{"compound": "trigonal BaGaSb", "space_group": "P3m1", "method": "AK13", "hole conductivity effective mass (directional harmonic mean) [m_0]": 0.359}
{"compound": "Al3AsSb2", "space_group": "P-4m2", "method": "optB88-vdW", "hole conductivity effective mass (directional harmonic mean) [m_0]": 0.189}
{"compound": "tetragonal Zn2GeTe4", "space_group": "I-42m", "method": "DFT (PBEsol)", "hole conductivity effective mass (directional harmonic mean) [m_0]": 0.214, "shear modulus (VRH average) [GPa]": 18.37, "polycrystalline Young's modulus (Hill) [GPa]": 46.14, "elastic modulus C11 [GPa]": 47.20, "elastic modulus C12 [GPa]": 16.44}
{"compound": "cubic LiAlC", "space_group": "F-43m", "method": "DFT (LDA)", "hole conductivity effective mass (directional harmonic mean) [m_0]": 0.420}
{"compound": "2H-WSe2", "space_group": "P63/mmc", "method": "DFT (PBEsol)", "hole conductivity effective mass (directional harmonic mean) [m_0]": 0.887, "lab value": "WSe2 (monolayer, P63/mmc): hole mass 0.45 m_e (monolayer, temperature dependence of Shubnikov-de Haas oscillation amplitude)"}
{"compound": "rhombohedral Sr2LiO2Br", "space_group": "R-3m", "method": "DFT (PBEsol)", "remark": "doubtful", "hole conductivity effective mass (directional harmonic mean) [m_0]": 3.087}
{"compound": "monoclinic Li2ZnSiSe2S2", "space_group": "C2", "method": "rev-vdW-DF2", "hole conductivity effective mass (directional harmonic mean) [m_0]": 0.916}
{"compound": "triclinic BiPbF7", "space_group": "P-1", "method": "rVV10", "hole conductivity effective mass (directional harmonic mean) [m_0]": 2.290, "shear modulus (VRH average) [GPa]": 9.38, "polycrystalline Young's modulus (Hill) [GPa]": 25.07, "ν_VRH": 0.337}